DFT results

In the lab, C4H10N12O8 (C2/c) at ambient pressure shows a volume of 10.27 Å³/atom (296 K, diffraction).
Task: estimate the rVV10 result for C4H10N12O8 [C2/c, monoclinic] (1.5 GPa).
Answer: atomic volume 9.2 Å³/atom

Q: What does r²SCAN give for GdMn2Si2 [I4/mmm, tetragonal]?
A: The atomic volume is 16.0 Å³/atom.